Task: estimate the DFT (r2SCAN) result for a (104̄) slab of CaAlF₅ [P2₁/c, #14] (terminated by 2 F, with CaAlF beneath).
Answer: filled surface states above valence top 0.12 eV, empty surface states below conduction bottom 0.39 eV and tensile surface stress averaged over directions 0.2 N/m

Q: What does DFT (r2SCAN) give for CsAu₂Sn₂ [I4/mmm, #139]?
A: The formation energy is -0.25 eV/atom.

Q: What does DFT (r2SCAN) give for Hf4Zr2In3N3 [C2/c]?
A: The electrons per atom (filled shells, Hf 5d) is 2.7, the band centre from the Fermi level (filled shells, Hf 5d) is -3.04 eV, the electrons per atom (filled shells, Zr 4d) is 2.8, the band centre from the Fermi level (filled shells, Zr 4d) is -2.78 eV, the electrons per atom (filled shells, In 5s) is 1.1 and the band centre from the Fermi level (filled shells, In 5s) is -5.90 eV.

Q: What does DFT (PBEsol) give for a neutral Sn interstitial in SnSi4CGe4 [I-4m2] (50-atom cell)?
A: The density of states within about 0.4 eV of the Fermi level is 0.236 states/eV per atom.

Task: estimate the DFT (r2SCAN) result for Ba₂Si₃O₈ [P2₁/c, #14] (at 300 K).
Answer: median free path (heat carriers) 11 nm, median speed (heat carriers) 2.3 km/s and median lifetime (heat carriers) 4.7 ps

Q: What does DFT (r2SCAN) give for BaPt₂SnAs [P2₁/m, #11]?
A: The colour CIELAB (L*) is 79, the colour CIELAB (a*) is -1, the colour CIELAB (b*) is 16 and the colour CIELAB (C*) is 16.

Task: estimate the DFT (r2SCAN) result for C15 TiFe₂.
Answer: bulk modulus 146 GPa
As measured, TiFe2 (P63/mmc) has a bulk modulus of 193 GPa (powder, energy-dispersive XRD in diamond anvil cell).

Task: estimate the DFT (r2SCAN) result for NaLa(SO₄)₂ [P1̄, #2].
Answer: calculated least direct gap 5.14 eV

Q: What does DFT (r2SCAN) give for PbCuPuS₃ [P2₁/m, #11]?
A: The energy above hull is 15 meV/atom, the cohesive energy is 4.32 eV/atom, the density is 7.42 g/cm³ and the formation energy with spin-orbit coupling is -1.133 eV/atom.

Q: What does DFT (r2SCAN) give for CuZn(SO₄)₂ [P2₁/c, #14] (at 600 K)?
A: The lattice thermal conductivity (a) is 1.5 W/(m K), the lattice thermal conductivity (b) is 1.8 W/(m K) and the lattice thermal conductivity (c) is 1.7 W/(m K).

Q: What does r2SCAN+U give for Ba₂CmMoO₆ [P1̄, #2]?
A: The mean Bader basin volume (Ba) is 23.1 Å³, the mean Bader basin volume (Cm) is 16.3 Å³, the mean Bader basin volume (Mo) is 9.3 Å³ and the mean Bader basin volume (O) is 13.8 Å³.

Task: estimate the DFT (r2SCAN) result for Ba₂Au₃Zn₂ [Cmcm, #63].
Answer: mean Bader basin volume (Ba) 26.1 Å³, mean Bader basin volume (Au) 30.2 Å³ and mean Bader basin volume (Zn) 18.3 Å³

Task: estimate the DFT (r2SCAN) result for LaAlTeO₆ [P3̄1c, #163] (at 600 K).
Answer: lattice thermal conductivity 4.0 W/(m K), isotopically pure lattice thermal conductivity 4.0 W/(m K), lattice thermal conductivity in 100 nm grains 3.3 W/(m K), lattice thermal diffusivity 1.4 mm²/s, isochoric heat capacity 2.91 MJ/(m³ K) and heat capacity weighted anharmonic linewidth percent of frequency 2.6

Q: What does DFT (r2SCAN) give for ZrSb₂ [I4/mcm, #140]?
A: The lowest optical phonon at the zone centre (negative if imaginary) is 53.08 cm⁻¹.

Task: estimate the DFT (r2SCAN) result for Ti5Ga [P-62m].
Answer: shear modulus 67.0 GPa, Young's modulus 170 GPa, Poisson ratio 0.27, density 5.13 g/cm³, hydrostatic bulk modulus 122 GPa and universal anisotropy index 0.00

Q: What does r2SCAN+rVV10 give for MnSiO3 [R-3] (-0.8% biaxial strain in the (0001) plane)?
A: The largest spin moment on one atom is 4.477 μB.

Task: estimate the r2SCAN+U result for Ba₂CuAlF₉ [P2₁, #4].
Answer: electrons per atom (filled shells, F 2p) 5.8 and band centre from the valence band top (filled shells, F 2p) -3.10 eV

Task: estimate the DFT (r2SCAN) result for YAcCo₄B₄ [P4/mmm, #123].
Answer: resistivity times mean free path along worst axis 19.3 ×10⁻¹⁶ Ω m²

Q: What does r2SCAN+U give for Li₂CrF₆ [P2₁/c, #14] (at 300 K)?
A: The frequency below which heat is carried (50%) is 78 cm-1 and the frequency below which heat is carried (90%) is 219 cm-1.

Q: What does DFT (r2SCAN) give for KN₃ [R3̄m, #166]?
A: The calculated band gap is 4.67 eV.

Task: estimate the DFT (r2SCAN) result for a (100) slab of ZrAu₃ [Pmmn, #59] (7.2 Å film).
Answer: surface energy 1.39 J/m2

Task: estimate the DFT (r2SCAN) result for Ra₂SrPuO₆ [P2₁/c, #14].
Answer: magnetic moment 0.00 μB/atom

Task: estimate the DFT (r2SCAN) result for MgNi₂Sn [P6₃/mmc, #194].
Answer: states at the Fermi level per eV per atom of its element (Ni 3d) 0.58, states at the Fermi level per eV per atom of its element (Sn 5s) 0.038 and states at the Fermi level per eV per atom of its element (Sn 5p) 0.40

Task: estimate the r2SCAN+rVV10 result for CaHBr [P4/nmm, #129] (at 600 K).
Answer: frequency below which heat is carried in 100 nm grains (50%) 73 cm-1 and frequency below which heat is carried in 100 nm grains (90%) 187 cm-1

Task: estimate the DFT (PBEsol) result for a dilute N solute in ZrTiC2 [R-3m].
Answer: heat of solution of N on C's site -3.21 eV, heat of solution of N on C's site at saturation -0.03 eV and change of volume by one atom of N on C's site -1.4 Å³

Q: What does r2SCAN+rVV10 give for Ag(001) on Na2O(111) (antifluorite structure) (remark: this method failed a lab check: a work of adhesion's change between two substrates)?
A: The work of separation is 0.51 J/m², the work of adhesion (at most twice the metal's surface energy) is 0.51 J/m² and the contact angle is 127 degrees.

Task: estimate the hybrid DFT (HSE06) result for SbCl2F5 [P-1].
Answer: calculated band gap 2.96 eV

Task: estimate the HSE06 with spin–orbit coupling result for holes in ZrMoO₅ [C2/c, #15].
Answer: highest power factor over relaxation time (300 K) 49 ×10¹⁰ W/(m K² s), highest power factor over relaxation time (600 K) 67 ×10¹⁰ W/(m K² s) and highest power factor over relaxation time (900 K) 74 ×10¹⁰ W/(m K² s)

Task: estimate the r2SCAN+D3(BJ) result for As₂OSeS [P1, #1] (-2.4% biaxial strain in the (010) plane).
Answer: volume 20.7 Å³/atom

Task: estimate the r2SCAN with spin–orbit coupling result for C9H16N2O3 [P-1].
Answer: r2SCAN gap with the coupling 4.14 eV

Q: What does DFT (r2SCAN) give for the (010) surface of CaPbO3 [Pnma] (ending in CaO over O and, on the other side, ending in O over Pb)?
A: The mean surface energy is 1.06 J/m², the filled surface states above valence top is 0.37 eV, the empty surface states below conduction bottom is 0.43 eV and the mean tensile surface stress averaged over directions is 0.4 N/m.

Task: estimate the DFT (r2SCAN) result for Cu₉SbAs₂S₁₂ [I4̄2m, #121].
Answer: mean phonon frequency 193 cm-1, Debye temperature of the mean phonon frequency 370 K, widest phonon gap 69 cm-1, zero point energy 35.9 meV/atom and isochoric specific heat at 298 K 0.447 J/(g K)